Computed values

Q: What does r2SCAN+rVV10 give for Ge2TeSe (R3m) (temp. 300 K)?
A: The median speed (heat carriers along the best direction) is 1.3 km/s and the median lifetime (heat carriers along the best direction) is 8.7 ps.

Q: What does r2SCAN+rVV10 shifted to the HSE06 gap give for AgHBr (Fmmm)?
A: The refractive index at long wavelengths is 1.93, the electronic permittivity is 3.73, the refractive index at 589 nm is 2.00, the birefringence at long wavelengths is 0.057, the birefringence at 589 nm is 0.072 and the Abbe number is 18.

Q: What does DFT-HSE06 give for KSbBr2F4 (P42/m)?
A: The calculated least direct gap is 4.33 eV, the calculated band gap with spin-orbit coupling is 4.06 eV and the calculated least direct gap with spin-orbit coupling is 4.28 eV.

Task: estimate the r2SCAN+rVV10 result for TlPdPaSe3 (Cmcm).
Answer: volume 25.2 Å³ per atom

Task: estimate the DFT-r2SCAN result for Fe4Ir (I4/m).
Answer: unscreened plasma energy of free electrons 4.78 eV, lowest plasmon 15.00 eV, plasmonic quality −ε1/ε2 at 633 nm 0.10, sunlight absorbed by an opaque piece 39 %, daylight through a 10 nm film 22 % and width of hyperbolic range 0.00 eV

Q: What does r2SCAN+rVV10 with HSE06 band edges give for a hydrogen interstitial defect in BaSr2As2 (P-3m1) (in the growth regime where the defect forms most readily)?
A: The formation energy with Fermi level in mid gap is 1.22 eV.

Q: What does DFT-r2SCAN give for Cu3PS4 (I-42m)?
A: The largest longitudinal e is 0.17 C/m², the largest longitudinal d is 1.7 pC/N, the largest shear d is 3.1 pC/N, the size of hydrostatic d is 0.0 pC/N, the largest longitudinal g is 17.6 mV m/N and the largest thickness coupling k2 is 0.2 %.

Task: estimate the DFT-r2SCAN result for Ru6Al5Ga3 (Pm).
Answer: volume 14.8 Å³ per atom

Q: What does DFT-r2SCAN give for KMoO3(IO3) (P21/c)?
A: The distance to the next valence band is 0.00 eV.

Q: What does DFT-r2SCAN give for CsZn4P3 (P4/mmm)?
A: The field gradient Vzz (Cs) is -4.81 ×10²¹ V/m², the field gradient's asymmetry (Cs) is 0.00, the quadrupole coupling size (Cs) is 0.399 MHz, the highest NQR line (Cs) is 0.085 MHz, the field gradient Vzz (Zn) is -5.70 ×10²¹ V/m² and the field gradient's asymmetry (Zn) is 0.51.

Measurements on Ba2CaTeO6 (Fm-3m) find a highest zone-centre phonon of 748 cm⁻¹ (powder, Raman).
Task: estimate the r2SCAN, harmonic result for Ba2CaTeO6 (Fm-3m).
Answer: lowest optical phonon at Γ (negative if imaginary) by r2SCAN 36 cm⁻¹, highest phonon at Γ without the LO shift by r2SCAN 745 cm⁻¹, lowest phonon among the waves that double the cell (negative if imaginary) by r2SCAN 78 cm⁻¹, most imaginary phonon (negative, or 0 if there is none) by r2SCAN 0 cm⁻¹, top of the phonon spectrum by r2SCAN 746 cm⁻¹ and mean phonon frequency by r2SCAN 310 cm⁻¹

Task: estimate the DFT-r2SCAN result for LaIrGa4 (Cmcm).
Answer: states at the Fermi level 0.31 per eV per atom